Computed values

Calculations on the Ba-Ni-In compound BaNi2In (Cmcm) with r2SCAN with spin–orbit coupling yield a magnetocrystalline anisotropy constant of 0.25 MJ/m³, a magneto-crystalline anisotropy energy E_MCA of 0.074 meV per magnetic atom and a spin magnetisation of 0.08 T. Calculations on MgCu2SiSe2S2 (Fmm2) with r2SCAN yield an average energy of the polar longitudinal-optic modes of 41 meV. Calculations on C5H5F5O2Zn (P-1) with r2SCAN+rVV10 shifted to the HSE06 gap yield a 589 nm refractive index along an indicatrix axis inclined at 28° to b of 1.54, a refractive index (589 nm, 53° from c) of 1.55 and a refractive index at 589 nm for light polarized at 20° to a of 1.62. Calculations on barium gadolinium zinc oxide (BaGd2ZnO5) (Pnma) with PBE yield a lattice parameter a of 12.551 Å, a lattice constant b of 5.805 Å and a unit-cell parameter c of 7.218 Å. When BaGd2ZnO5 (Pnma) is measured, a = 12.494, b = 5.774, c = 7.157 Å (diffraction, on the paper's own axes). Calculations on lanthanum magnesium sulfide (La2MgS4) (Pnma) with r2SCAN+rVV10 yield an average on-site harmonic force constant for lanthanum of 121 N/m, an average on-site harmonic force constant for magnesium of 110 N/m and an average on-site harmonic force constant for sulfur of 95 N/m. Calculations on C28H30N4O14S2 (P-1) with r2SCAN+rVV10 yield a carbon 2p occupation number per atom of 2.7, a VBM-referenced center of mass of the occupied C 2p partial DOS of -5.02 eV, a hydrogen 1s occupation number per atom of 0.6, a VBM-referenced center of mass of the occupied H 1s partial DOS of -6.57 eV, an oxygen 2p occupation number per atom of 4.8 and a VBM-referenced center of mass of the occupied O 2p partial DOS of -3.75 eV. Calculations on copper aluminum tin selenide (CuAlSnSe4) (I-4) with r2SCAN+rVV10 yield an energy above the hull (EAH) of 11 meV/atom, a cohesion energy of 3.76 eV per atom, a density of 5.07 g cm⁻³ and an energy of formation including the spin-orbit interaction of -0.598 eV per atom. With PBEsol+DMFT, we obtain for CoPtFe6 (P-6m2) (remark: not the ground state) a maximum dynamically screened moment of a d shell in the paramagnetic state of 2.047 μ_B and a largest instantaneous d-shell moment m_inst of 2.529 μ_B. With r2SCAN+rVV10, we obtain for the (001) surface of PbSe (Cmcm) (ending in PbSe over PbSe) an azimuthally averaged tensile surface stress of 0.4 N/m. With r2SCAN+rVV10, we obtain for Cm2BrCl5 (Pm) a mean net Bader charge per curium atom of 2.06 e, a Bader partial charge averaged over Br sites of -0.63 e and a Bader partial charge averaged over Cl sites of -0.70 e. With r2SCAN, we obtain for palladium indium arsenide (Pd7InAs2) (I4/mmm) an elastic constant C11 of 200 GPa, an elastic constant C12 of 130 GPa, an elastic constant C13 of 135 GPa, an elastic constant C33 of 185 GPa, an elastic constant C44 of 54.4 GPa and an elastic constant C66 of 45.3 GPa. Calculations on Zn2Eu3Sb3O14 (R-3m) with r2SCAN yield a NN Zn–O separation of 1.91 Å, a NN Sb–O separation of 1.94 Å and a NN Eu–O separation of 2.35 Å. Calculations on mercury zinc fluoride (Hg2ZnF6) (Cmce) with r2SCAN yield an enthalpy of formation of -1.87 eV per atom. Calculations on Ti2N2BrCl (Pmm2) with r2SCAN+rVV10 shifted to the HSE06 gap yield a calculated excess of the optical onset over the energy gap of 0.00 eV, a direct absorption edge (α = 10 μm⁻¹) of 3.15 eV, a direct-transition absorption coefficient α(589 nm) of 5.9 per μm and a photovoltaic efficiency limit of a 0.5 μm film from direct optical transitions of 30.4 %. With r2SCAN, we obtain for zinc incorporated on the cobalt sublattice in Cr-Mn-Co compound CrMn2Co (Fm-3m) (sublattice concentration 1/8) (remark: doubtful) a substitution energy E_sub of 0.52 eV. Calculations on hafnium tantalum niobium germanide (Hf2TaNbGe2) (Immm) with r2SCAN yield an optical reflectivity R at 450 nm of 50 %, an optical reflectivity R at 550 nm of 53 %, an optical reflectivity R at 633 nm of 52 % and an optical reflectivity R at 650 nm of 53 %. Calculations on SrCaFeP2O8 (P-1) with r2SCAN+U yield an average on-site harmonic force constant for strontium of 98 N/m, an average on-site harmonic force constant for calcium of 155 N/m, an average on-site harmonic force constant for iron of 156 N/m, an average on-site harmonic force constant for phosphorus of 998 N/m and an average on-site harmonic force constant for oxygen of 323 N/m. With r2SCAN, we obtain for the Mn-Au-Al compound MnAu6Al2 (C2/m) a manganese 3d occupation number per atom of 5.5, an occupied Mn 3d band centre relative to E_F of -3.42 eV, a gold 5d occupation number per atom of 9.7, an occupied Au 5d band centre relative to E_F of -5.14 eV, an aluminum 3p occupation number per atom of 2.5 and an occupied Al 3p band centre relative to E_F of -4.57 eV. With r2SCAN, we obtain for the Y-Ni-Al compound Y3Ni2Al9 (Immm) (remark: metallic, and in good metals electrons carry most of the heat) a Pugh's ratio B/G of 1.36, a v_l of 6.64 km s⁻¹, a shear wave velocity of 4.05 km s⁻¹, a Debye-averaged speed of sound of 4.47 km s⁻¹, a Debye temperature (Θ_D) of 508 K and a glass limit of κ_lat of 1.2 W/(m·K). With MACE-MPA-0 (machine-learned potential), we obtain for Hf2Nb3CrN6 (P3m1) a single-crystal elastic constant C44 of 152.4 GPa, a ν (Hill average) of 0.332, a polycrystalline longitudinal elastic wave velocity v_l of 6.548 km s⁻¹, a transverse elastic wave velocity in the polycrystal of 3.282 km s⁻¹ and an elastic-constant Debye temperature T_D of 495.7 K. With r2SCAN, we obtain for ZrPd5Au2 (Pbam) an interband ε_2 at 3 eV of 17 and an interband ε_2 at 5 eV of 6.1. With r2SCAN+rVV10, we obtain for 8H-SiC a vertical energy gap from the conduction band edge to the next band up of 0.21 eV, a minimum VB1–VB2 splitting over states near the VBM of 0.00 eV, a smallest principal effective mass of holes of 1.15 m₀, a hole effective mass in the heaviest direction of 1.32 m₀, a magnitude of the exchange splitting of the valence band edge of 0.00 eV and a separation ΔE between the top valence band and the next lower band at the hole band edge of 0.00 eV. In experiments on SiC (6H, P63mc), the hole mass is 1 m_e (p-type, Hall measurements). With r2SCAN, we obtain for RuSbPo (P21/c) an energy above the hull (EAH) of 16 meV/atom, a cohesion energy of 3.83 eV per atom, a density of 10.12 g cm⁻³ and an energy of formation including the spin-orbit interaction of -0.089 eV per atom. With r2SCAN, we obtain for silver palladium fluoride (AgPdF6) (P-1) a first moment of the normalized silver partial phonon density of states of 143 cm-1, a first moment of the normalized palladium partial phonon density of states of 270 cm-1 and a first moment of the normalized fluorine partial phonon density of states of 307 cm-1.